{"compound": "ErFeO3", "space_group": "Pnma", "method": "r²SCANh", "volume [Å³/atom]": 10.9, "experimental value": "volume = 11.15 Å³/atom (diffraction)"}
{"compound": "zinc-blende InP", "space_group": "F-43m, #216", "method": "r²SCAN+D3", "volume [Å³/atom]": 25.4, "experimental value": "volume = 25.03 Å³/atom (diffraction)"}
{"compound": "InZnYS₃", "space_group": "Cmcm, #63", "method": "r2SCAN", "volume [Å³/atom]": 24.5}
{"compound": "CuCd₄O₄H₃Cl₄", "space_group": "P3m1, #156", "method": "r²SCAN+rVV10", "volume [Å³/atom]": 15.3}
{"compound": "MgGeO₃ ilmenite", "system": "[1-100] axis strained uniaxially by -1%", "method": "rigid-ion Morse (force field)", "volume [Å³/atom]": 9.9, "experimental value": "unstrained MgGeO3 (R-3): volume = 9.67 Å³/atom (diffraction)"}
{"compound": "Fe6ZnGe", "space_group": "P4/mmm", "system": "-0.8% biaxial strain in the (001) plane", "method": "SevenNet-0 (machine-learned potential)", "volume [Å³/atom]": 12.2}
{"compound": "AlRhZrBa", "space_group": "F-43m, #216", "method": "vdW-DF-cx", "volume [Å³/atom]": 20.4}
{"compound": "GdScSb", "space_group": "P4/nmm", "method": "r²SCAN+rVV10", "volume [Å³/atom]": 25.9}
{"compound": "VWCN", "space_group": "P3m1", "system": "-0.8% uniaxial strain along [1-100]", "method": "MACE-MPA-0 (machine-learned potential)", "volume [Å³/atom]": 9.5}
{"compound": "PtPdFeMg", "space_group": "F-43m, #216", "method": "r2SCAN", "volume [Å³/atom]": 14.7}
{"compound": "Sn₂Co", "space_group": "Fm-3m, #225", "method": "SCAN+rVV10", "volume [Å³/atom]": 19.0, "experimental value": "Sn2Co (I4/mcm): volume = 18.42 Å³/atom (diffraction)"}
{"compound": "Ga₆MnLa", "space_group": "P4/mmm, #123", "method": "r2SCAN", "volume [Å³/atom]": 19.0}
{"compound": "Al₂In₂P₃As", "space_group": "Cmm2, #35", "method": "LDA", "volume [Å³/atom]": 22.9}
{"compound": "La₂N₂Se", "space_group": "C2/c, #15", "method": "r2SCAN", "volume [Å³/atom]": 20.1}
{"compound": "CeCa₄N₄", "space_group": "C2/m, #12", "method": "r2SCAN", "volume [Å³/atom]": 17.8}
{"compound": "C₆H₆CuN₂O₄", "space_group": "C2/c, #15", "method": "r²SCAN+rVV10", "volume [Å³/atom]": 9.5, "experimental value": "volume = 9.49 Å³/atom (20 K, diffraction)"}
{"compound": "TlMg₅Ag₄", "space_group": "P4/mmm, #123", "system": "+4.5% (001) biaxial strain", "method": "r2SCAN", "volume [Å³/atom]": 19.7}
{"compound": "Hf6ZnGa2", "space_group": "P-62m", "method": "r2SCAN", "volume [Å³/atom]": 19.7}
{"compound": "K2ZnSe2", "space_group": "Ibam", "method": "r²SCAN+rVV10", "volume [Å³/atom]": 28.7}
{"compound": "In₂GdO₄", "space_group": "P2₁/m, #11", "method": "r2SCAN", "volume [Å³/atom]": 14.9}
{"compound": "Sn₃La₆O₂", "space_group": "I4/mmm, #139", "method": "r2SCAN", "volume [Å³/atom]": 29.2}
{"compound": "Zn3S2Se", "space_group": "P63mc", "system": "at 4 GPa", "method": "PBEsol", "volume [Å³/atom]": 19.3}
{"compound": "C11H11ClN5O7Re", "space_group": "P-1", "method": "r²SCAN+rVV10", "volume [Å³/atom]": 11.1}
{"compound": "TiSc₄Sb₅", "space_group": "I4/mmm, #139", "method": "r2SCAN", "volume [Å³/atom]": 24.7}
{"compound": "Zn2GaAl3O8", "space_group": "R-3m", "method": "PBEsol", "volume [Å³/atom]": 9.7}
{"compound": "Cd3HgTe4", "space_group": "R3m", "system": "+0.75% uniaxial strain along [1-100]", "method": "r2SCAN", "volume [Å³/atom]": 35.4}
{"compound": "NiCeBr₆", "space_group": "P-31m, #162", "method": "r²SCAN+U+rVV10", "volume [Å³/atom]": 31.4}
{"compound": "Co₂TeO₃F₂", "space_group": "Pnma, #62", "method": "r²SCAN+U", "volume [Å³/atom]": 12.6, "experimental value": "volume = 12.46 Å³/atom (293 K, diffraction)"}
{"compound": "Sc₂AsTe", "space_group": "R-3m, #166", "system": "[11-20] axis strained uniaxially by +2%", "method": "CHGNet 0.3.0 (machine-learned potential)", "volume [Å³/atom]": 23.4}
{"compound": "GaIr₂TiLa", "space_group": "I-4m2, #119", "method": "r2SCAN", "volume [Å³/atom]": 19.3}
{"compound": "KNa4GeAs3", "space_group": "Pnma", "method": "r²SCAN+rVV10", "volume [Å³/atom]": 25.8, "experimental value": "volume = 26.69 Å³/atom (diffraction)"}
{"compound": "Cu3Ag3In2", "space_group": "R-3m", "system": "2 + 2 superlattice", "method": "MACE-MPA-0 (machine-learned potential)", "volume [Å³/atom]": 16.8}